DFT results

formula & space group & system & method & remark & atomic volume [Å³ per atom] & observed \\
\hline
Dy-Ni-Ga compound Dy6Ni2Ga & Immm & - & DFT-r2SCAN & - & 24.1 & - \\
WIrRhAl & I4/mmm & - & DFT-PBEsol & - & 13.9 & - \\
RaAu2SnS4 & I222 & - & DFT-r2SCAN & - & 27.6 & - \\
C4H8N10O8 & P-1 & - & vdW-DF2 & - & 10.1 & volume = 9.79 Å³/atom (296 K, diffraction) \\
CeMo2O9Sb & C2/c & - & r2SCAN+U & - & 16.8 & - \\
Al2TeS4 & I4/m & - & DFT-r2SCAN & - & 23.9 & - \\
Ca6CuAg5 & Cmmm & - & DFT-r2SCAN & - & 24.6 & - \\
magnesium cadmium arsenide (MgCd2As2) & I4_1/acd & - & DFT-r2SCAN & - & 25.1 & - \\
AtBr3Eu2 & P6_3mc & - & r2SCAN+rVV10 & - & 37.7 & - \\
hafnium thallium indium carbide (Hf4TlInC2) & P-6m2 & - & DFT-r2SCAN & - & 17.7 & - \\
ruthenium germanide (Ru5Ge) & P2/m & [010] axis strained uniaxially by +1% & DFT-PBEsol & doubtful: it relaxed to a cell whose proportions differ from the given one's by over 8% & 13.6 & - \\
PaHCl2 & R3m & - & r2SCAN+rVV10 & - & 20.8 & - \\
Cu2GeTe2Se & Cmc21 & - & HSE06+D3 & - & 24.0 & - \\
Ac4S3Si & I4/mmm & - & r2SCAN+rVV10 & - & 29.7 & - \\
TiPdAuGa & F-43m & - & DFT-r2SCAN & - & 15.7 & - \\
BaCaSnBiO6 & F-43m & at 9 GPa & DFT-r2SCAN & - & 14.2 & - \\